Calculated properties

Formula  Symmetry  System  Functional  Remark  Result  measured
Mg6RhBi2  P-62m, hexagonal  -  r2SCAN+SOC  doubtful  electronic density of states near the Fermi level (within about 0.2 eV) 0.253 states/eV per atom  -
Zn2PS4  I-42m, tetragonal  on the lattice of Cu2PS4  HSE06 hybrid DFT  -  electronic density of states near the Fermi level (within about 0.2 eV) 0.411 states/eV per atom  -
(11-20) NiNbP2 surface  P63/mmc, hexagonal  8.4 Å film  r2SCAN+rVV10  -  electronic density of states near the Fermi level (within about 0.2 eV) 0.404 states/eV per atom  -
CrPt3  Pm-3m, cubic  on the lattice of CrAu3  GGA-PBEsol  -  electronic density of states near the Fermi level (within about 0.2 eV) 1.546 states/eV per atom; Fermi velocity averaged over the Fermi surface 2.572 10⁵ m/s; spin polarization near E_F 55.05 %; highest spin magnetic moment among all atomic sites 2.959 Bohr magnetons  unstrained CrPt3 (Pm-3m): ordered moment 2.88 μB (for Cr, polarized neutron diffraction)
ordered Sn0.5Si0.125Ge0.375  Pmm2, orthorhombic  -  rev-vdW-DF2  -  electronic density of states near the Fermi level (within about 0.2 eV) 0.144 states/eV per atom  -
Ba2SnBi2  Immm, orthorhombic  -  AM05  -  electronic density of states near the Fermi level (within about 0.2 eV) 0.524 states/eV per atom  -
MgZnIn  P-62m, hexagonal  -  HSE06 hybrid DFT  -  electronic density of states near the Fermi level (within about 0.2 eV) 0.276 states/eV per atom  -
Pb2SnHg2Te5  R3m, rhombohedral  -  vdW-DF2  -  electronic density of states near the Fermi level (within about 0.2 eV) 0.229 states/eV per atom  -
CsHfCl3  P63/mmc  -  r2SCAN meta-GGA  doubtful  electronic density of states near the Fermi level (within about 0.2 eV) 0.419 states/eV per atom  -
Pt7Cu  Fm-3m, cubic  at 10 GPa  rSCAN  -  electronic density of states near the Fermi level (within about 0.2 eV) 1.116 states/eV per atom  -
Mg2NiZn  Fm-3m  -  r2SCAN meta-GGA  -  electronic density of states near the Fermi level (within about 0.2 eV) 0.367 states/eV per atom; Fermi velocity averaged over the Fermi surface 8.853 10⁵ m/s; orientationally averaged unscreened plasma frequency 7.182 eV; product of resistivity and electron mean free path, averaged over directions 8.709 10⁻¹⁶ Ω m²  -
ScNi5Al4  P4/mmm, tetragonal  -  GGA-PBEsol  -  electronic density of states near the Fermi level (within about 0.2 eV) 0.504 states/eV per atom  -